Computed values

crystal, space group, system, method, remark, result, measured
monoclinic OsPr6Cs4I13, C2/m, Os-189 Mossbauer data, r2SCAN+rVV10, -, Os Mössbauer isomer shift with respect to the ¹⁸⁹Ir source -2.86 mm/s, -
Sr2Pd4Sn3, Cmce, -, DFT (r2SCAN), -, calculated band gap 0.00 eV, -
tetragonal lithium metaborate, -, lithium vacancy (V_Li), r2SCAN with HSE06 band edges, -, emission FWHM at 300 K for electron capture in charge state 0 1.01 eV, -
rhombohedral ZnMgNaBO3Br2, R3, -, DFT (PBEsol), -, lowest zone-center optical phonon frequency (negative if imaginary) 34.94 cm^-1; average ε∞ 2.641; polarization-averaged long-wavelength refractive index 1.625; birefringence Δn (ne − no) 0.021, -
Ba3Pd3Ge, Cmcm, -, DFT (r2SCAN), -, "abs. cross section per particle volume (small sphere in water, 400–700 nm) 23 μm²/μm³; abs. cross section per particle volume (small sphere in water, 700–1350 nm) 7.2 μm²/μm³", -
rhombohedral cobalt(III) chloride (CoCl3), R-3, "2D sheet, 2 layers", r2SCAN+rVV10, -, ⟨dNN⟩ 2.237 Å; vertical distance between the top and bottom atoms 8.200 Å; mean spacing of neighbouring layers 5.667 Å, -
cubic AlTiIrW, F-43m, -, r2SCAN+SOC, -, magnetic moment 0.42 μB/atom, -
triclinic GaPTeSe3, P1, -, r2SCAN+rVV10, -, Te 5p orbital occupancy per atom 4.1; barycentre of the filled part of the Te 5p band referenced to the valence band edge Ev -2.09 eV; Se 4p orbital occupancy per atom 4.3; barycentre of the filled part of the Se 4p band referenced to the valence band edge Ev -2.72 eV, -
monoclinic TaTiLuO6, P21/c, -, hybrid DFT (HSE06), -, calculated band gap 5.33 eV, -
triclinic SiAsS, P-1, -, r2SCAN+rVV10 shifted to the HSE06 gap, -, calculated energy difference ΔE (absorption onset minus band gap) 0.61 eV; lowest photon energy with direct absorption coefficient α_dir ≥ 10 μm⁻¹ 3.42 eV; direct optical absorption coefficient α at λ = 589 nm 0.00 per μm; limiting efficiency of a 0.5-micrometre-thick solar cell based on the direct absorption spectrum 8.3 %, -
Cs2CoSiO4, Cmc21, -, r2SCAN+U and HSE06, signs depend on the cell's orientation, e15 coefficient -0.04 C m⁻²; e24 coefficient 0.02 C m⁻²; e31 coefficient 0.07 C m⁻²; e32 coefficient 0.02 C m⁻²; e33 coefficient -0.01 C m⁻², -
tetragonal InHf6Mg, P4/mmm, -, DFT (r2SCAN), "metallic, and in good metals electrons carry most of the heat", K/G 1.68; longitudinal elastic wave velocity (vl) 3.93 km/s; shear wave velocity 2.27 km/s; average acoustic velocity 2.52 km/s; characteristic Debye temperature Θ 269 K; κ_min 0.61 W/(m·K), -
CsLaMgBr6, P-31c, -, r2SCAN+rVV10, -, hole eff. mass (ab plane) 5.0 m₀; hole eff. mass (c direction) 26 m₀, -
scheelite-type zirconium germanate(1 0 1), -, "top layer ZrO, then O, from the bulk band edges", hybrid DFT (HSE06), -, surface IP 7.55 eV, -
monoclinic zirconia, P21/c, "antimony-on-zirconium substitution (Sb_Zr), in the growth that favours it most", r2SCAN with HSE06 band edges, -, defect formation energy of the +1 charge state for EF at the valence band edge -2.15 eV; defect formation energy of the 0 charge state for EF at the valence band edge 1.26 eV; defect formation energy of the -1 charge state for EF at the valence band edge 4.18 eV, -
amorphous AlN, -, "Zn on Al's site, mean over sites", DFT (r2SCAN), the same calculation in HSE06 failed its lab check in oxides; a learned potential made the glass, transition level ε(0/-) measured from the VBM 0.27 eV, -
NbPd2Zn3, P4/mmm, -, DFT (r2SCAN), -, calculated band gap 0.00 eV, -
Sr2Cu3NbO6, P63/mcm, -, hybrid DFT (HSE06), -, calculated direct band gap 2.83 eV; calculated band gap including spin-orbit coupling 2.82 eV, -
orthorhombic BeK2Te2, Ibam, -, r2SCAN+rVV10, -, second-order elastic constant C11 38.3 GPa; second-order elastic constant C12 12.6 GPa; second-order elastic constant C13 11.6 GPa; second-order elastic constant C22 46.6 GPa; second-order elastic constant C23 6.0 GPa; second-order elastic constant C33 58.1 GPa, -
K2YCrSe4, P2/m, -, r2SCAN+rVV10, -, K 3p orbital occupancy per atom 6.0; barycentre of the filled part of the K 3p band referenced to the valence band edge Ev -13.69 eV; Y 4d orbital occupancy per atom 1.8; Cr 3d orbital occupancy per atom 4.6; barycentre of the filled part of the Cr 3d band referenced to the valence band edge Ev -1.93 eV; Se 4p orbital occupancy per atom 4.9, -
Mg2ZnSeS2, Cmc21, F on Se's site, r2SCAN with HSE06 band edges, -, transition level ε(+/0) measured from the VBM 2.71 eV; transition level ε(+/0) measured down from the CBM 1.10 eV, -
trigonal ordered HfS1.5Se0.5, P3m1, "neutral sulfur-on-selenium antisite defect (S_Se), 24-atom cell", r2SCAN+D3(BJ), -, calculated largest spacing between adjacent energy levels near the Fermi level 1.123 eV; calculated E_LUMO − E_HOMO 1.123 eV, -
orthorhombic Cu2SiS3, Cmc21, -, r2SCAN+rVV10, -, calculated band gap 1.52 eV, Cu2SiS3 (Cc): band gap 2.56 eV (powder)
tetragonal EuTl2P4O12, I-4, -, r2SCAN shifted to the HSE06 gap, -, index of refraction at 589 nm for light polarized perpendicular to the c-axis 1.98; index of refraction for c-polarized light (589 nm) 2.12, -